DFT results

compound & space group & case & functional & result & observed \\
\hline
InGa3PAs3 & Pmm2 & ε_[010] = +3%, uniaxial & PBE & lattice constant a 4.103 Å; lattice constant b 8.442 Å; lattice constant c 5.728 Å; density 4.852 g/cm³; mean distance to the nearest neighbour 2.484 Å; shortest distance from In to its first shell of neighbours 2.566 Å & - \\
ordered Hg0.5Zn0.5S & P3m1 & - & LDA & lattice constant a 3.906 Å; lattice constant c 32.67 Å; density 6.349 g/cm³; mean distance to the nearest neighbour 2.370 Å; shortest distance from Hg to its first shell of neighbours 2.463 Å; longest distance from Hg to its first shell of neighbours 2.503 Å & - \\
sodium acid fluoride & R-3m & at 2 gigapascals & PBEsol & lattice constant a 3.371 Å; lattice constant c 13.74 Å; density 2.283 g/cm³; mean distance to the nearest neighbour 1.420 Å; shortest distance from Na to its first shell of neighbours 2.261 Å; longest distance from Na to its first shell of neighbours 2.261 Å & NaHF2 (R-3m) at ambient pressure: a = 3.468, c = 13.76 Å (298 K, X-ray powder diffraction with a tungsten internal standard), density 2.14 g/cm³ \\
EuAgBi & P63/mmc & (0001) biaxial strain, ε = +2% & PBEsol & lattice constant a 4.959 Å; lattice constant c 7.552 Å; density 9.682 g/cm³; mean distance to the nearest neighbour 3.052 Å; shortest distance from Bi to its first shell of neighbours 2.863 Å; longest distance from Bi to its first shell of neighbours 2.863 Å & unstrained EuAgBi (P63/mmc): a = 4.877, c = 8.139 Å \\
ordered Mg0.5Zn0.5O & P-6m2 & - & PBEsol & lattice constant a 3.472 Å; lattice constant c 4.281 Å; density 4.522 g/cm³; mean distance to the nearest neighbour 2.004 Å; shortest distance from Mg to its first shell of neighbours 2.004 Å; longest distance from Mg to its first shell of neighbours 2.141 Å & - \\
perovskite potassium zinc trifluoride & - & at 6 gigapascals & r2SCAN & lattice constant a 3.971 Å; density 4.282 g/cm³; mean distance to the nearest neighbour 2.150 Å; shortest distance from F to its first shell of neighbours 1.986 Å; longest distance from F to its first shell of neighbours 1.986 Å; change in volume -5.740 % & KZnF3 (perovskite, Pm-3m) at ambient pressure: a = 4.06 Å (cubic perovskite cell), density 4.02 g/cm³ \\
AlB2-type tantalum diboride & - & (11-20) biaxial strain, ε = -3% & PBEsol & lattice constant a 3.033 Å; lattice constant c 3.183 Å; density 12.96 g/cm³; mean distance to the nearest neighbour 1.934 Å; shortest distance from Ta to its first shell of neighbours 2.351 Å; longest distance from Ta to its first shell of neighbours 2.398 Å & unstrained TaB2 (hexagonal, P6/mmm): a = 3.088, c = 3.226 Å, density 12.54 g/cm³ (theoretical density) \\
hexagonal graphite (carbon) & - & at 2 gigapascals & rev-vdW-DF2 & lattice constant a 2.461 Å; lattice constant c 6.337 Å; density 2.400 g/cm³; mean distance to the nearest neighbour 1.421 Å; shortest distance from C to its first shell of neighbours 1.421 Å; longest distance from C to its first shell of neighbours 1.421 Å & C (graphite 2H, P63/mmc) at ambient pressure: a = 2.464, c = 6.736 Å; C (hexagonal, P63/mmc) at ambient pressure: density 2.25 g/cm³ (293 K) \\
LiF & Fm-3m & - & PBEsol & lattice constant a 4.003 Å; density 2.686 g/cm³; mean distance to the nearest neighbour 2.002 Å; mean distance from F to its 6 nearest neighbours 2.002 Å & a = 4.02 Å (X-ray diffraction), density 2.63 g/cm³ (given as specific gravity) \\
ordered In0.5Al1.5O3 & R3 & - & r2SCAN & lattice constant a 4.952 Å; lattice constant c 13.31 Å & - \\
antifluorite dilithium telluride & Fm-3m & at 4.5 gigapascals & PBEsol & lattice constant a 6.183 Å; density 3.976 g/cm³; mean distance to the nearest neighbour 2.677 Å; shortest distance from Te to its first shell of neighbours 2.677 Å; longest distance from Te to its first shell of neighbours 2.677 Å; change in volume -12.05 % & Li2Te (Fm-3m) at ambient pressure: a = 6.517 Å; Li2Te (fluorite, Fm-3m) at ambient pressure: density 3.39 g/cm³ (X-ray) \\
GaBP2 & P3m1 & - & PBEsol & lattice constant a 3.487 Å; lattice constant c 5.907 Å; density 3.804 g/cm³; mean distance to the nearest neighbour 2.074 Å; shortest distance from P to its first shell of neighbours 1.973 Å; longest distance from P to its first shell of neighbours 2.333 Å & - \\
HfTaNb2C4 & I-4m2 & - & PBEsol & lattice constant a 4.486 Å; lattice constant c 8.952 Å; density 10.94 g/cm³; mean distance to the nearest neighbour 2.231 Å & - \\
thallium antimony ditelluride & R-3m & - & PBEsol & lattice constant a 4.419 Å; lattice constant c 22.98 Å; density 7.451 g/cm³; mean distance to the nearest neighbour 3.133 Å & a = 4.425, c = 23.303 Å (diffraction), density 7.34 g/cm³ (X-ray density) \\
zinc-blende Si0.5Ge0.5 & - & at 1 gigapascals & PBEsol & lattice constant a 5.535 Å; density 3.945 g/cm³; mean distance to the nearest neighbour 2.397 Å; shortest distance from Si to its first shell of neighbours 2.397 Å; longest distance from Si to its first shell of neighbours 2.397 Å; change in volume -1.179 % & - \\
CaCd2P2 & P-3m1 & - & PBEsol & lattice constant a 4.254 Å; lattice constant c 6.934 Å; density 4.994 g/cm³; mean distance to the nearest neighbour 2.673 Å & a = 4.277, c = 7.031 Å (diffraction), density 4.87 g/cm³ (CaAl2Si2 type, X-ray density, X-ray diffraction) \\
ordered CdS0.75Se0.25 & Amm2 & - & PBE & lattice constant a 4.242 Å; lattice constant b 8.487 Å; lattice constant c 12.00 Å; density 4.805 g/cm³; mean distance to the nearest neighbour 2.582 Å; mean distance from Cd to its 4 nearest neighbours 2.598 Å & - \\
MgZn2O3 & I-4m2 & - & PBEsol & lattice constant a 3.242 Å; lattice constant c 13.53 Å; density 4.744 g/cm³; mean distance to the nearest neighbour 1.972 Å & - \\
tetragonal palladous oxide & - & at 10 gigapascals & PBEsol & lattice constant a 2.958 Å; lattice constant c 5.338 Å; density 8.705 g/cm³; mean distance to the nearest neighbour 1.992 Å; shortest distance from O to its first shell of neighbours 1.992 Å; longest distance from O to its first shell of neighbours 1.992 Å & PdO (P42/mmc): a = 3.036, c = 5.327 Å (0% H2O end of hydrated oxide series, X-ray diffraction); PdO (P42/mmc) at ambient pressure: density 8.31 g/cm³ \\
zinc-blende carborundum & - & - & PBEsol & lattice constant a 4.359 Å; density 3.215 g/cm³; mean distance to the nearest neighbour 1.888 Å; mean distance from C to its 4 nearest neighbours 1.888 Å & a = 4.359 Å (β (fcc)), density 3.19 g/cm³ (β, polycrystal, CVD, 99.4% dense, 0.05 um grains) \\
rock-salt barium monosulfide & - & - & PBEsol & lattice constant a 6.343 Å; density 4.409 g/cm³; mean distance to the nearest neighbour 3.172 Å; mean distance from Ba to its 6 nearest neighbours 3.172 Å & a = 6.387 Å (rocksalt, literature experiment), density 4.25 g/cm³ (given as specific gravity) \\
GeHf3O8 & P-4m2 & - & PBEsol & lattice constant a 6.142 Å; lattice constant c 8.692 Å; density 3.727 g/cm³; mean distance to the nearest neighbour 1.849 Å; mean distance from Hf to its 4 nearest neighbours 1.928 Å & - \\
lithium niobite & P63/mmc & +1% biaxial strain in the (0001) plane & PBE & lattice constant a 2.948 Å; lattice constant c 10.49 Å & unstrained LiNbO2 (P63/mmc): a = 2.921, c = 10.459 Å (diffraction) \\
YRu2Si2 & I4/mmm & - & PBEsol & lattice constant a 4.137 Å; lattice constant c 9.502 Å; density 7.092 g/cm³; mean distance to the nearest neighbour 2.514 Å & a = 4.158, c = 9.546 Å (ThCr2Si2-type body-centered tetragonal, quoted experimental structure) \\
wurtzite cadmium monosulfide & - & - & PBEsol & lattice constant a 4.130 Å; lattice constant c 6.721 Å; density 4.833 g/cm³; mean distance to the nearest neighbour 2.525 Å; shortest distance from Cd to another atom 2.525 Å & a = 4.13, c = 6.74 Å (wurtzite, 300 K), density 4.82 g/cm³ (300 K) \\
ordered Ge0.75Si0.25 & Cm & Ga dopant on a Ge site (Ga_{Ge}) (site 6 of 9), doped with 3.7% gallium & PBE & lattice constant a 13.30 Å; lattice constant b 4.008 Å; lattice constant c 11.40 Å; mean distance from the doped site to its 4 nearest neighbours 2.449 Å; change in volume per atom 0.018 % & - \\
InAlTe3 & R-3 & - & PBEsol & lattice constant a 7.191 Å; lattice constant c 19.52 Å & - \\
VZn3 & Pm-3m & at 8 gigapascals & PBEsol & lattice constant a 3.700 Å; density 8.097 g/cm³; mean distance to the nearest neighbour 2.617 Å; shortest distance from V to its first shell of neighbours 2.617 Å; longest distance from V to its first shell of neighbours 2.617 Å; change in volume -5.091 % & VZn3 (Pm-3m) at ambient pressure: a = 3.848 Å (diffraction) \\
LaAuGe & P63mc & ε_[0001] = -0.8%, uniaxial & r2SCAN & lattice constant a 4.499 Å; lattice constant c 8.149 Å; density 9.496 g/cm³; mean distance to the nearest neighbour 2.804 Å; shortest distance from Ge to its first shell of neighbours 2.614 Å; longest distance from Ge to its first shell of neighbours 2.614 Å & unstrained LaAuGe (P63mc): a = 4.462, c = 8.161 Å (diffraction) \\
ordered InSe0.625S0.375 & Pm & - & PBE+D3(BJ) & lattice constant a 6.880 Å; lattice constant b 3.975 Å; lattice constant c 16.62 Å & - \\
zinc germanium dinitride & R-3m & (0001) biaxial strain, ε = +0.5% & PBEsol & lattice constant a 2.969 Å; lattice constant c 15.02 Å; density 7.212 g/cm³; mean distance to the nearest neighbour 2.082 Å; shortest distance from Ge to its first shell of neighbours 2.038 Å; longest distance from Ge to its first shell of neighbours 2.038 Å & - \\
Heusler NbRu2Al & - & at 12 gigapascals & PBEsol & lattice constant a 6.035 Å; density 9.731 g/cm³; mean distance to the nearest neighbour 2.613 Å; shortest distance from Nb to its first shell of neighbours 2.613 Å; longest distance from Nb to its first shell of neighbours 2.613 Å; change in volume -4.265 % & NbRu2Al (Fm-3m) at ambient pressure: a = 6.135 Å (diffraction) \\